CuF<sub>3</sub> in R-3, No. 148 was studied in r2SCAN+rVV10, where its formation energy equals -1.64 eV per atom.
Ce<sub>8</sub>TiS<sub>17</sub> in C2/m, No. 12 was studied in HSE06, where its computed VBM–CBM gap equals 0.18 eV.
amorphous 48.6Al<sub>2</sub>O<sub>3</sub>·23.9B<sub>2</sub>O<sub>3</sub>·11Na<sub>2</sub>O·16.5SiO<sub>2</sub> was studied in r2SCAN+rVV10 (remark: a learned potential made the glass; this method failed its lab check; its conductivities tend to be low), where its Allen-Feldman thermal conductivity at 300 K equals 0.920 W/(m·K) and its thermal diffusivity (300 K) equals 0.434 mm²/s.
Within r2SCAN, Sr<sub>2</sub>Ag<sub>6</sub>P<sub>5</sub> in I4/mmm, No. 139 is found to have a P–P nearest-neighbor distance of 2.23 Å, a NN Ag–P separation of 2.63 Å and a NN Sr–P separation of 3.23 Å.
Within SCAN+rVV10, TiMo<sub>2</sub>Si<sub>3</sub>C<sub>6</sub> in P3m1, No. 156 is found to have a formation energy of 0.00 eV per atom.
Within r2SCAN+U, LiUBrF4 in C2/m is found to have an abs(C<sub>Q</sub>) for Br of 68.6 MHz and a highest Br NQR frequency of 39.2 MHz.
orthorhombic NiSi(111) with a monoclinic Cu<sub>6</sub>Sn<sub>5</sub>(001) overlayer was studied in r2SCAN+rVV10, where its work of separation per unit area equals 2.55 J m-2, its shortest film–substrate distance equals 2.30 Å and its Φ(Cu<sub>6</sub>Sn<sub>5</sub>) − Φ(NiSi) equals -0.0662 eV.
TiNbSiGe in Pmm2, No. 25 was studied in PET-MAD-S 1.6 (machine-learned potential) (remark: doubtful: it relaxed to a cell whose proportions differ from the given one's by over 8%), where its wavenumber of the lowest-lying optical phonon at the Brillouin zone centre (negative if imaginary) equals 154.8 cm⁻¹.
Within r2SCAN, Ba<sub>4</sub>SnP in P4/mmm, No. 123 is found to have a free-carrier plasma energy without interband screening of 1.54 eV, a lowest bare plasma energy over all polarisations of 1.42 eV, a lowest plasmon energy ħω_pl of 8.70 eV, an interband transition threshold of 0.45 eV, a solar absorptance at zero transmittance of 68 % and a fraction of daylight transmitted by a 10-nm-thick film of 45 %.
Ag<sub>2</sub>MnAsSe<sub>4</sub> in I-4, No. 82 was studied in r2SCAN+rVV10, where its (ρλ)_max (worst transport axis) equals 412 ×10⁻¹⁶ Ω m² and its transport spin polarization P<sub>t</sub> equals 80 %.
Within PBEsol, Cs2TaOF5 in I4mm is found to have an elastic modulus C<sub>33</sub> of 19.67 GPa, an elastic modulus C<sub>44</sub> of 4.85 GPa, a ν (Hill average) of 0.341, a polycrystalline longitudinal sound velocity of 2.065 km/s, a polycrystalline shear wave velocity of 1.014 km/s and an elastic Debye temperature θ<sub>D</sub> of 121.9 K.
Ti<sub>4</sub>O<sub>5</sub> in I4/m, No. 87 was studied in r2SCAN+U, where its rigidity modulus equals 99.8 GPa, its Young's modulus equals 253 GPa, its Poisson's ratio ν equals 0.27, its crystallographic density D<sub>x</sub> equals 4.74 g cm⁻³, its inverse volume compressibility equals 180 GPa and its Ranganathan–Ostoja-Starzewski anisotropy index equals 1.0.
Within r2SCAN+rVV10, Na3K2RbBr6 in C2/m is found to have an electron density-of-states effective mass of 0.36 mₑ, an effective density of states in the conduction band at 300 K of 5.3e+18 per cm³, an energy separation to the next conduction band of 1.45 eV, a m<sub>h</sub> of 3.4 mₑ, a hole DOS effective mass of 4.8 mₑ and an effective DOS N<sub>v</sub> (T = 300 K) of 2.6e+20 per cm³.
Within r2SCAN+rVV10, Cs<sub>4</sub>PbCl<sub>6</sub> in R-3c, No. 167 is found to have a root-mean-square displacement of Cs along one axis at 0 K of 0.052 Å, a root-mean-square displacement of Pb along one axis at 0 K of 0.040 Å and a root-mean-square displacement of Cl along one axis at 0 K of 0.069 Å.
Within r2SCAN, columbite CuNb<sub>2</sub>O<sub>6</sub> is found to have an a-axis CTE at 300 K of 8.1 ppm/K, a thermal expansion coefficient along the b axis at 300 K of 2.5 ppm/K and a linear thermal expansion coefficient along the c axis at 300 K of 8.5 ppm/K.
Ba<sub>4</sub>Rh<sub>2</sub>In<sub>3</sub> in C2/m, No. 12 was studied in r2SCAN, where its saturation magnetic polarisation J<sub>s</sub> equals 0.023 T and its Fermi-level spin polarization equals 18 %.
Within HISS, A15-type V<sub>3</sub>Ge (+1.2% [110] uniaxial strain) is found to have a computed VBM–CBM gap of 0.00 eV. In experiments on unstrained V3Ge (Pm-3n), the band gap is 0 eV (a metal, no gap).
Within r2SCAN with HSE06 band edges, aluminum incorporated on the magnesium sublattice (AlMg) in Li<sub>2</sub>MgSi in P-43m, No. 215 (Wyckoff 3c, x = 0, y = 0.5, z = 0.5, in the chemical potential limit that most favors the defect) is found to have a ΔE<sub>f</sub>(q = +1) with the Fermi energy at the VBM of 0.07 eV, a ΔE<sub>f</sub>(q = 0) with the Fermi energy at the VBM of 0.55 eV and a ΔE<sub>f</sub>(q = -1) with the Fermi energy at the VBM of 1.32 eV.
Within r2SCAN+rVV10, Sr<sub>3</sub>CaRh in C222<sub>1</sub>, No. 20 is found to have a (ρλ)_max (worst transport axis) of 32.3 ×10⁻¹⁶ Ω m².
Within MACE-MPA-0 (machine-learned potential), Si<sub>3</sub>N<sub>2</sub>O<sub>3</sub> in Cmcm, No. 63 is found to have a formation energy of -1.83 eV per atom.
SrAu<sub>5</sub>Zn<sub>2</sub> in Immm, No. 71 was studied in r2SCAN, where its real part of the dielectric function at 633 nm equals -16 and its imaginary part of the dielectric function at 633 nm equals 15.
Within HSE06 + SOC, electrons in Sr2CdAs2 in Cmc21 is found to have a Seebeck coefficient S at T = 300 K and doping concentration 1e+18 cm⁻³ of -239 μV K⁻¹, a Seebeck coefficient S at T = 300 K and doping concentration 1e+19 cm⁻³ of -86 μV K⁻¹ and a Seebeck coefficient S at T = 300 K and doping concentration 1e+20 cm⁻³ of -27 μV K⁻¹.
PdSnSb in P2<sub>1</sub>/c, No. 14 was studied in r2SCAN, where its (ρλ)_max (worst transport axis) equals 50.7 ×10⁻¹⁶ Ω m².
LiSrTlCl<sub>6</sub> in P312, No. 149 was studied in r2SCAN, where its formation energy equals -1.73 eV per atom.
Within r2SCAN+rVV10, the Ta(110)–Sr-terminated SrVO<sub>3</sub>(001) interface (remark: this method failed its lab check) is found to have an interface separation energy of 1.86 J m-2, a min(W<sub>sep</sub>, 2γ_metal) of 1.86 J m-2 and a contact angle θ of 110 degrees.
Within r2SCAN, the Al 2p XPS peak of ScAlN<sub>2</sub> in Pmc2<sub>1</sub>, No. 26 (reference: aluminium, in space group 225) is found to have an electron binding energy with the valence band edge E<sub>v</sub> taken as zero of 71.57 eV, a BE shift of -1.13 eV, an initial-state term of the binding energy shift ΔE<sub>B</sub> of -2.70 eV and a screening contribution to the core-level shift of 1.57 eV.
CrSnTe<sub>3</sub> in P2<sub>1</sub>/m, No. 11 was studied in r2SCAN+rVV10, where its plasma frequency equals 2.18 eV, its r.m.s. Fermi speed equals 3.86 ×10⁵ m/s, its resistivity–mean free path product (ρλ) equals 43.5 ×10⁻¹⁶ Ω m², its ω<sub>p</sub>,min equals 1.67 eV, its maximum Drude plasma frequency equals 2.46 eV and its ρλ along the most favorable axis equals 33.5 ×10⁻¹⁶ Ω m².
amorphous Co44Fe38Ta11Zr7 was studied in r2SCAN (remark: a learned potential made the glass; some cells are partly ordered), where its harmonic heat capacity at 500 K equals 0.329 kJ/(kg K) and its harmonic heat capacity at 600 K equals 0.332 kJ/(kg K).
P-type conduction in Y<sub>2</sub>MoSiO<sub>8</sub> in I-4, No. 82 was studied in HSE06 + SOC (remark: The holes are so heavy that they may hop rather than move in bands, which the calculation assumes), where its Seebeck coefficient S at T = 300 K and doping concentration 1e+18 cm⁻³ equals 819 μV K⁻¹, its Seebeck coefficient S at T = 300 K and doping concentration 1e+19 cm⁻³ equals 620 μV K⁻¹, its Seebeck coefficient S at T = 300 K and doping concentration 1e+20 cm⁻³ equals 422 μV K⁻¹ and its Seebeck coefficient S at T = 300 K and doping concentration 1e+21 cm⁻³ equals 225 μV K⁻¹.
Na3Ir(NO2)6 in R-3m was studied in r2SCAN, where its in-plane (ab) electron effective mass equals 6.0 mₑ and its electron effective mass along [001] equals 9.4 mₑ.
Within RPBE, the (1 0 0) surface of Hf<sub>3</sub>TiC<sub>4</sub> in Pm-3m, No. 221 (remark: on the HfC side of (100), next to C and Hf) is found to have a RPBE activation energy for N<sub>2</sub> dissociation from the gas phase of 2.29 eV.
Fr<sub>2</sub>TlAlH<sub>6</sub> in Fm-3m, No. 225 was studied in r2SCAN, where its conduction-band effective mass equals 0.54 mₑ.